DFT results

We ran r2SCAN on Cs$_{2}$BiReO$_{6}$ in Fm$\bar{3}$m (remark: without LO-TO splitting) and found that its maximum zone-center phonon frequency (no LO-TO splitting) is 810 cm^-1.
When Fe8Co5Pd3 in Cmm2 is calculated with PET-OMat-S (machine-learned potential) (remark: without LO-TO splitting), the maximum zone-center phonon frequency (no LO-TO splitting) is 282 cm^-1.
When cubic NiP2 in Pa-3 is calculated with PBEsol (remark: doubtful: differences from other cells or methods may come from unequal k-meshes, smearings or other settings; without LO-TO splitting), the maximum zone-center phonon frequency (no LO-TO splitting) is 475 cm^-1.
We ran PBEsol on CdCN$_{2}$ in R$\bar{3}$m (pressure: 10 GPa) (remark: without LO-TO splitting) and found that its maximum zone-center phonon frequency (no LO-TO splitting) is 2126 cm^-1.
We ran r2SCAN on ScAl$_{2}$N$_{3}$ in I$\bar{4}$m2 (remark: without LO-TO splitting) and found that its maximum zone-center phonon frequency (no LO-TO splitting) is 764 cm^-1.
When K2SiF6 (cubic, Fm-3m) at ambient pressure is measured, the highest zone-centre phonon is 722 cm⁻¹ (powder, infrared and INS). We ran PBEsol on cubic K$_{2}$SiF$_{6}$ (pressure: 6 GPa) (remark: without LO-TO splitting) and found that its maximum zone-center phonon frequency (no LO-TO splitting) is 745 cm^-1.
We ran PET-OMat-S (machine-learned potential) on θ-TaN in P$\bar{6}$m2 (+2.25% strain along the [1$\bar{1}$00] axis, no transverse cell relaxation) (remark: without LO-TO splitting) and found that its maximum zone-center phonon frequency (no LO-TO splitting) is 509 cm^-1.
When Ba2P2Se6 in P21/c is calculated with r²SCAN+rVV10 (remark: without LO-TO splitting), the maximum zone-center phonon frequency (no LO-TO splitting) is 482 cm^-1.